| crystal | symmetry | case | functional | remark | result | lab value |
|---|---|---|---|---|---|---|
| HfZrO4 | Pc | La on Hf's site next to W on Hf's site, an ordered alloy | hybrid DFT (HSE06) | some electrons of La_Hf–W_Hf(-4) may be the host's own | net spin moment (charge -4) 1 μB | - |
| Hf4In5Al | P4/m | - | DFT (r2SCAN) | - | interband ε2 (0.5 eV) 58; interband ε2 (0.75 eV) 34; interband ε2 (1 eV) 28; interband ε2 (1.25 eV) 25; interband ε2 (1.5 eV) 23; interband ε2 (2 eV) 21 | - |
| LiReO3 | Im-3 | - | DFT (r2SCAN) | - | density 7.82 g/cm³; energy above competing phases 99 meV/atom; cohesive energy 5.36 eV/atom; states at Fermi level 0.47 per eV per atom | - |
| IrZr6P2 | P-62m | - | DFT (r2SCAN) | - | mean Bader charge (Zr) 1.10 e; mean Bader charge (Ir) -2.65 e; mean Bader charge (P) -1.99 e | - |
| Au2TeS | Cmc21 | - | DFT-PBEsol | - | formation energy 0.07 eV/atom | - |
| cubic WSnO4 | - | - | QSGW with the vertex | - | band gap by QSGW with the vertex 6.21 eV; least direct gap by QSGW with the vertex 6.21 eV | band gap = 2.6 eV (β, cubic), optical gap = 2.91 eV (β, powder, microcubes) |
| CoMn3Ti4 | P4/mmm | - | DFT (r2SCAN) | - | net magnetic moment 0.20 μB/atom | - |
| Al2AgNi6 | Fmmm | - | PET-OMat-S (machine-learned potential) | - | volume 12.0 Å³/atom | - |
| Cu2Rb2GeCl6 | C2/m | - | r2SCAN+rVV10 | - | electron mass (at 15° from the normal to the bc plane) 0.58 m_e; electron mass (across that direction) 0.36 m_e | - |
| Cd4SSe2Te | P-4m2 | - | DFT (LDA) | - | lowest optical phonon at the zone centre (negative if imaginary) 31.27 cm⁻¹ | - |
| MoW3Te6Se2 | P-6m2 | 300 K | r2SCAN+rVV10 | - | lattice thermal conductivity (a) 32 W/(m K); lattice thermal conductivity (b) 32 W/(m K); lattice thermal conductivity (c) 1.1 W/(m K) | - |
| Cs5Nb2S4Cl9 | Immm | Nb vacancy | hybrid DFT (HSE06) | further charges may be stable | transition level above valence band (-1/-2) 1.41 eV; transition level below conduction band (-1/-2) 1.27 eV; transition level above valence band (-2/-3) 1.97 eV; transition level below conduction band (-2/-3) 0.71 eV | - |
| PaCsF6 | R-3 | - | r2SCAN shifted to the HSE06 gap | - | refractive index at long wavelengths 1.51; electronic permittivity 2.27; refractive index at 589 nm 1.52; birefringence at long wavelengths 0.021; birefringence at 589 nm 0.022; Abbe number 73 | - |
| Al2GaN3 | Immm | under 6 GPa pressure | DFT (r2SCAN) | doubtful: two programs disagree under PBEsol | mean lattice thermal conductivity at 300 K 33.91 W/(m K); mean lattice thermal conductivity at 300 K with a single isotope of each element 34.23 W/(m K) | - |
| NiP | Pbca | - | DFT (r2SCAN) | - | rms displacement at 298 K (Ni, a) 0.063 Å; rms displacement at 298 K (Ni, b) 0.079 Å; rms displacement at 298 K (Ni, c) 0.069 Å; rms displacement at 298 K (P, a) 0.071 Å; rms displacement at 298 K (P, b) 0.070 Å; rms displacement at 298 K (P, c) 0.069 Å | - |
| Au3CuNi2Pt6Ir4 | P1 | - | DFT-PBEsol | - | density 19.52 g/cm³; mean distance to the nearest neighbour 2.633 Å; lattice constant a 4.705 Å; lattice constant b 5.464 Å; lattice constant c 9.897 Å; mean distance from the Ir site to its 12 nearest neighbours 2.690 Å | - |
| AgAuTeSe3 | P21/m | holes | r2SCAN+SOC | The undoped crystal's own electrons and holes change the coefficient by 10 μV/K or more up to 10¹⁹ per cm³ at 300 K, up to 10²⁰ at 600 K and up to 10²⁰ at 900 K, and the second set's often at heavier doping and lower temperature too. Those values hang on the overlap, and on giving electrons and holes the same relaxation time. r2SCAN can close a real gap. HSE06 gives these bands a gap of 0.28 eV | highest power factor over relaxation time (300 K) 4.4 ×10¹⁰ W/(m K² s); highest power factor over relaxation time (600 K) 14 ×10¹⁰ W/(m K² s); highest power factor over relaxation time (900 K) 26 ×10¹⁰ W/(m K² s) | - |
| SrLaFe3O7 | Cmm2 | - | r2SCAN+U | - | bulk modulus 92 GPa | - |
| VAg3O4 | C2/c | - | DFT (r2SCAN) | - | mean electron effective mass 1.60 m_e | - |
| Ca2ScF7 | P21/c | - | DFT (r2SCAN) | - | energy above hull 7 meV/atom; cohesive energy 5.68 eV/atom; density 3.56 g/cm³ | - |
| NbCrSr2O6 | Fm-3m | - | MACE-MPA-0 (machine-learned potential) | not the ground state | shear modulus (Hill average) 88.77 GPa; Young's modulus (Hill average) 225.0 GPa; elastic constant C11 286.9 GPa; elastic constant C12 98.42 GPa; elastic constant C44 85.29 GPa; Poisson's ratio (Hill average) 0.267 | - |
| FeBiO3 | R-3c | - | r2SCAN+U | - | volume 12.0 Å³/atom | FeBiO3 (R3c): volume = 12.36 Å³/atom (296 K, diffraction) |
| tetragonal thallium indium ditelluride (110) on top of tetragonal Ba2OTe (001) | - | - | r2SCAN+rVV10 with HSE06 band edges | - | valence offset (film less substrate) 0.37 eV; conduction offset (film less substrate) -1.13 eV | - |
| Ni6PdCo2 | C2/m | - | BLYP | - | net magnetic moment 0.85 μB/atom | - |